Compound, Symmetry, Case, Theory, Remark, Result, experimental value
indium fluoride (InF3), Pm-3m, conduction electrons, r²SCAN + spin-orbit coupling, -, highest power factor over relaxation time (300 K) 2.8 ×10¹⁰ W/(m K² s); highest power factor over relaxation time (600 K) 7.7 ×10¹⁰ W/(m K² s); highest power factor over relaxation time (900 K) 14 ×10¹⁰ W/(m K² s), -
PtTe2, Pnma, -, r²SCAN+D3(BJ), -, volume 24.9 Å³ per atom, PtTe2 (P-3m1): volume = 24.43 Å³/atom (diffraction)
NdPdP, P63/mmc, -, r2SCAN meta-GGA, -, resistivity at 300 K (a) 33 μΩ cm; resistivity at 300 K (c) 130 μΩ cm, -
cubic yttrium nitride (100)/c-BN (110), -, -, r²SCAN+rVV10, -, work of separation 1.26 J/m²; shortest distance across 1.44 Å; interface dipole -2.49 eV, -
monolayer SnO on NiSi2(111), -, -, r²SCAN+rVV10, -, unrelaxed work of separation 0.699 J/m²; spacing 2.37 Å; work function of the contact 4.65 eV; change of vacuum level on adding the sheet -0.823 eV, -
mullite-type Bi2Al4O9 (100)/cubic indium phosphide (110), -, -, r²SCAN+rVV10, -, work of separation 0.64 J/m²; shortest distance across 2.10 Å; interface dipole -1.21 eV, -
Ba10Sb4O3, I4/mmm, -, r²SCAN+rVV10, -, width of hyperbolic range 0.00 eV; mean interband ε2 from 800 to 2500 nm 5.9, -
rhombohedral barium titanate, R3m, point defect C_O, HSE06 hybrid DFT, -, transition level above valence band (+4/+1) 2.74 eV; transition level below conduction band (+4/+1) 1.46 eV, -
NiFe5V6, Immm, -, r²SCAN + spin-orbit coupling, -, "orbital moments (spins along c, Ni) 0.026 μB", -
barium hypophosphite (Ba(H2PO2)2), Ccce, -, r²SCAN+rVV10, -, exfoliation energy 11.0 meV/Å²; exfoliation energy 19 meV/atom; layer ionisation energy 6.51 eV; layer electron affinity 0.44 eV, -
NpRbCs2O5, Immm, Mössbauer signal from 237Np nuclei, r2SCAN meta-GGA, -, isomer shift against NpAl2 (Np) -81 mm/s; quadrupole coupling (Np) -88.17 mm/s; field gradient Vzz (Np) -45.1 ×10²¹ V/m²; field gradient's asymmetry (Np) 0.08, -
CuCrO2, R-3m, "(11-20) surface, ending in CuCrO2 over CuCrO2", r²SCAN+U, -, theoretical gap at face 1.25 eV, -
CuYO3, Pbcm, compare: mixture, DFT-LDA, -, volume in LDA 11.53 Å³ per atom; formation energy in LDA -2.386 eV per atom, -
AuIn3O6, P-1, -, HSE06 hybrid DFT, -, formation energy -1.17 eV per atom, -
CaRuGe, P4/nmm, -, r2SCAN meta-GGA, -, quadrupole coupling size (Ru) 89.5 MHz; highest NQR line (Ru) 26.9 MHz; field gradient Vzz (Ge) 0.87 ×10²¹ V/m²; field gradient's asymmetry (Ge) 0.00; quadrupole coupling size (Ge) 4.13 MHz; highest NQR line (Ge) 0.689 MHz, -
Rh2NiCa2, Immm, -, r2SCAN meta-GGA, -, elastic constant (C11) 160 GPa; elastic constant (C12) 102 GPa; elastic constant (C13) 32.4 GPa; elastic constant (C22) 192 GPa; elastic constant (C23) 48.5 GPa; elastic constant (C33) 131 GPa, -
AlMnMg14, P-6m2, -, r2SCAN meta-GGA, -, volume 21.5 Å³ per atom, -
MgNb3O8, Cm, -, PBEsol+U, signs depend on the cell's orientation, piezoelectric strain coefficient (d11) 3.0 pC/N; piezoelectric strain coefficient (d12) -0.2 pC/N; piezoelectric strain coefficient (d13) -1.5 pC/N; piezoelectric strain coefficient (d15) -0.7 pC/N; piezoelectric strain coefficient (d24) -19.4 pC/N; piezoelectric strain coefficient (d26) -1.9 pC/N, -
ZnRb6Br8, R-3, -, HSE06 hybrid DFT, -, theoretical least direct gap 4.71 eV; theoretical band gap with spin-orbit coupling 4.53 eV; theoretical least direct gap with spin-orbit coupling 4.53 eV, -
WO8P2, C2/m, "point defect F_O, Wyckoff site 4i, x = 0.01, y = 0, z = 0.76", r²SCAN+rVV10 with HSE06 band edges, "further charges may be stable; Its formation energy is below zero at every Fermi level, so either the crystal takes up this defect in bulk, or a competing phase that would limit it isn't listed", emission width at 300 K (hole capture at charge 0) 0.72 eV, -
Sc6SiS4, Cmcm, -, r²SCAN+rVV10, -, density 3.48 g/cm³; energy above competing phases 19 meV/atom; cohesive energy 5.61 eV/atom; states at Fermi level 0.56 per eV per atom, -
In3Pd4Y, P4/mmm, -, r2SCAN meta-GGA, -, reflectance (450 nm) 43 %; reflectance (550 nm) 48 %; reflectance (633 nm) 46 %; reflectance (650 nm) 49 %, -
Ga2Ru3Hf2, C2/m, -, r2SCAN meta-GGA, -, interband ε2 (0.5 eV) 34; interband ε2 (0.75 eV) 23; interband ε2 (1 eV) 21; interband ε2 (1.25 eV) 17; interband ε2 (1.5 eV) 19; interband ε2 (2 eV) 20, -
In3PtIrTi3, P-6, -, r2SCAN meta-GGA, -, states at the Fermi level per eV per atom of its element (Ti 3d) 0.87; states at the Fermi level per eV per atom of its element (Ir 5d) 0.25; states at the Fermi level per eV per atom of its element (Pt 5d) 0.32; states at the Fermi level per eV per atom of its element (In 5s) 0.027; states at the Fermi level per eV per atom of its element (In 5p) 0.14, -
Hf2ZrCaO7, C2, -, HSE06 hybrid DFT, -, lowest optical phonon at the zone centre (negative if imaginary) 55.86 cm⁻¹, -
NpGaO, Pmmn, -, r2SCAN meta-GGA, -, magnetisation 0.95 T; spin polarisation at Fermi level 33 %, -
Mn2CaBaO5, P4/mmm, -, r²SCAN+U, -, electron density of states mass 2.5 m_e; effective density of conduction states at 300 K 9.7e+19 per cm³; distance to the next conduction band of its spin 0.01 eV; hole mass 3.3 m_e; hole density of states mass 6.7 m_e; effective density of valence states at 300 K 4.4e+20 per cm³, -
Ti4ZrSe8, R-3m, -, HSE06 hybrid DFT, -, sizes of the largest moments within atomic spheres (Ti) 0.72 μB, -
Ta3MnCa4N8, R-3m, -, r²SCAN + spin-orbit coupling, -, magnetic anisotropy constant -0.22 MJ/m³; magnetic anisotropy energy -0.27 meV per magnetic atom; spin magnetisation 0.28 T, -
ThPbRb2Se4, P2/m, -, r²SCAN+rVV10, -, "electrons per atom (filled shells, Rb 4p) 6.0; band centre from the valence band top (filled shells, Rb 4p) -10.77 eV; electrons per atom (filled shells, Pb 6s) 2.0; band centre from the valence band top (filled shells, Pb 6s) -6.67 eV; electrons per atom (filled shells, Pb 6p) 1.6; electrons per atom (filled shells, Th 6d) 2.2", -
alpha-PbO2-type germanium dioxide, -, -2% isotropic strain within the (010) plane, HSE06 hybrid DFT, -, volume 8.9 Å³ per atom, unstrained GeO2 (P42/mnm): volume = 9.20 Å³/atom (diffraction)
Ir3ZrCa2, P63/mmc, -, PBEsol + spin-orbit coupling, -, phonon-limited resistivity at 300 K 170.0 μΩ cm, -